DFT results

Formula, Symmetry, System, Theory, Remark, Result, measured
Ga₃Ir₃TiHf₂Mg₃, Imm2, -, r2SCAN, -, low-frequency dielectric constant 33.8, -
C14H10Cl4Fe2N8, P21/c, -, r2SCAN+rVV10, -, average partial charge on iron by Bader partitioning 1.39 e; average partial charge on carbon by Bader partitioning 0.46 e; average partial charge on nitrogen by Bader partitioning -1.03 e; average partial charge on hydrogen by Bader partitioning 0.19 e; average partial charge on chlorine by Bader partitioning -0.70 e, -
V₃MnS₈, P6₃mc, -, r2SCAN, -, manganese phonon band centre 206 cm^-1; vanadium phonon band centre 205 cm^-1; sulfur phonon band centre 248 cm^-1, -
Y2Ru3Ge5, Ibam, holes, r2SCAN + spin-orbit coupling, "The undoped crystal's own electrons and holes change the coefficient by 10 μV/K or more up to 10²⁰ per cm³ at 300 K, up to 10²¹ at 600 K and up to 10²¹ at 900 K, and the second set's often at heavier doping and lower temperature too. Those values hang on the overlap, and on giving electrons and holes the same relaxation time. HSE06 gives these bands no gap", max. power factor/τ (T = 300 K) 7.2 ×10¹⁰ W/(m K² s); max. power factor/τ (T = 600 K) 4.9 ×10¹⁰ W/(m K² s); max. power factor/τ (T = 900 K) 2.3 ×10¹⁰ W/(m K² s), -
ordered Ga₀.₂₅Al₀.₇₅N, Cm, "aluminum vacancy defect, 2a position with (x, y, z) = (0.75, 0, 0.08)", r2SCAN with HSE06 band edges, -, "ZPL (e⁻ capture at q = -2) 1.81 eV; Franck–Condon shift for electron capture at charge -2 0.70 eV; mean phonon energy Eph for capture of an electron by the -2 charge state 76 meV; Huang–Rhys factor S (lower bound, electron capture, q = -2) 9.2; classical energy barrier to non-radiative electron capture by the defect in charge state -2 0.45 eV; peak photon energy emitted if electron capture by the -2 charge state is radiative 1.12 eV", -
FeMnB, P4/mbm, 1/1 superlattice, v2-sregTM, -, net magnetization 0.71 Bohr magnetons per atom, -
HfTl₂O₃, P2₁/m, -, r2SCAN+rVV10, -, number of electrons in occupied 2p states per O atom 4.9; centroid of the occupied O 2p PDOS (E_VBM = 0) -2.49 eV, -
NbSiSe, P4/nmm, -, r2SCAN+rVV10, -, shear elastic modulus 42.6 GPa; elastic modulus (E) 105 GPa; Poisson's coefficient ν 0.24; density 6.00 g cm⁻³; bulk modulus −V(∂P/∂V) 49.1 GPa; universal anisotropy index A^U 6.1, -
Al₈Sr₁₄Ge₃(011̄2) surface, R3̄, "terminated by half a layer of Sr, with Al beneath", r2SCAN, -, work function Φ 2.84 eV, -
RhAsTe, P2₁3, -, LDA, -, calculated minimum direct band gap 0.896 eV, -
RhFr₃F₇, P4/mbm, -, r2SCAN, -, E_hull 0.0 meV/atom; density 6.34 g cm⁻³; formation enthalpy with spin-orbit coupling -2.502 eV atom⁻¹, -
Cr₂Ag₂O₇, P1̄, -, r2SCAN + spin-orbit coupling, "The undoped crystal's own electrons and holes change the coefficient by 10 μV/K or more up to 10¹⁸ per cm³ at 900 K, and the second set's often at heavier doping and lower temperature too. Those values hang on the gap, and on giving electrons and holes the same relaxation time. r2SCAN usually makes a gap too narrow. HSE06 gives these bands a gap of 2.42 eV", undoped electrical conductivity over relaxation time at 900 K 0.0016 ×10¹⁸ per Ω m s, -
Bi₃Ba₄F₁₇, P1, -, r2SCAN, -, effective mass of electrons 16.00 m₀, -
clinopyroxene CoSrGe₂O₆, -, -, r2SCAN+U, -, specific heat at constant volume at 298 K 0.486 J/(g K), -
orthorhombic perovskite HfSrO₃, Pnma, n-type conduction, HSE06 + spin-orbit coupling, -, Seebeck coefficient S at T = 900 K and doping concentration 1e+18 cm⁻³ -673 μV/K; Seebeck coefficient S at T = 900 K and doping concentration 1e+19 cm⁻³ -475 μV/K; Seebeck coefficient S at T = 900 K and doping concentration 1e+20 cm⁻³ -284 μV/K; Seebeck coefficient S at T = 900 K and doping concentration 1e+21 cm⁻³ -126 μV/K, -
Sc5CoPt4, P4/mmm, -, r2SCAN, -, unscreened plasma frequency 5.32 eV; √⟨v_F²⟩ 6.00 ×10⁵ m/s; product of resistivity and mean free path 11.9 ×10⁻¹⁶ Ω m²; min. plasma freq. 1.99 eV; maximum Drude plasma frequency 6.36 eV; resistivity × MFP along the best axis 8.65 ×10⁻¹⁶ Ω m², -
InNi₃Rb₂F₁₂, R3̄m, -, HSE06, -, calculated spin-resolved band gap (one channel) 5.68 eV, -
UCeSbN₂, I4mm, -, r2SCAN, -, number of electrons in occupied 2p states per N atom 3.6; barycentre of the filled part of the N 2p band referenced to the Fermi energy -3.61 eV, -
ordered Hg₀.₂₅Zn₀.₇₅Se, Pmn2₁, -, PET-OMat-S (machine-learned potential), -, B0 51 GPa, -
PaCr₂Na₃Se₆, C2/m, -, r2SCAN, -, abs(m_spin) on Cr (SOC) 3.50 μB; abs(m_spin) on Pa (SOC) 0.57 μB; net spin moment with SOC 7.94 μB per formula unit, -
IrMnSrO₆, P312, -, r2SCAN+U, -, average partial charge on strontium by Bader partitioning 1.71 e; average partial charge on manganese by Bader partitioning 2.02 e; average partial charge on iridium by Bader partitioning 2.27 e; average partial charge on oxygen by Bader partitioning -1.00 e, -
cubic KCl(110)/tetragonal CuGaSe₂(110) interface, -, -, r2SCAN+rVV10 with HSE06 band edges, -, VBM of KCl relative to CuGaSe₂ -3.35 eV; CBM of KCl relative to CuGaSe₂ 1.88 eV, -
ordered MgTe₀.₇₅S₀.₂₅, P4̄3m, -, r2SCAN, -, "average lattice thermal conductivity at room temperature 10.51 W/(m K); isotopically pure lattice thermal conductivity κ_pure at room temperature, averaged over x, y and z 11.20 W/(m K)", -
AlIrSi, Pmn2₁, -, r2SCAN, "metallic, and in good metals electrons carry most of the heat", B/G 2.24; longitudinal elastic wave velocity (vl) 5.80 km/s; transverse wave speed cT 3.07 km/s; average sound velocity 3.43 km/s; Debye temperature θD 421 K; minimum phonon thermal conductivity 1.1 W/(m K), -
Ga₂InPt₉, P4/mmm, -, r2SCAN, -, Fermi-level density of states 0.70 per eV per atom, -
AgCu2Al4, I4/mmm, -, MACE-MPA-0 (machine-learned potential), -, volume 16.2 Å^3/atom, -
C₁₂H₂₂CaO₁₄, C2, -, HSE06, -, calculated direct band gap 6.72 eV; calculated SOC-corrected band gap 6.61 eV, -
NiLaO₆I(112̄0) surface, P312, t_film = 5.2 Å, r2SCAN+rVV10, -, highest spin magnetic moment among all atomic sites 0.911 μB, -
VNiPt2, Pmmn, -, r2SCAN, -, R at λ = 450 nm 71 %; R at λ = 550 nm 70 %; R at λ = 633 nm 70 %; R at λ = 650 nm 69 %, -
InN, F-43m, -1.5% biaxial strain in the (110) plane, vdW-DF3-opt1, without LO-TO splitting, top zone-centre optical mode 463 cm^-1, "InN (F-43m): highest zone-centre phonon 457 cm⁻¹ (film, Raman scattering)"
Sn₄AsTe₂S, P2/m, -, r2SCAN+rVV10, -, R at λ = 450 nm 69 %; R at λ = 550 nm 72 %; R at λ = 633 nm 70 %; R at λ = 650 nm 70 %, -
NiTa₄Ge, I422, -, r2SCAN, -, imaginary dielectric function ε2 (interband only) at 0.5 eV 61; imaginary dielectric function ε2 (interband only) at 0.75 eV 66; imaginary dielectric function ε2 (interband only) at 1 eV 44; imaginary dielectric function ε2 (interband only) at 1.25 eV 34; imaginary dielectric function ε2 (interband only) at 1.5 eV 26; imaginary dielectric function ε2 (interband only) at 2 eV 18, -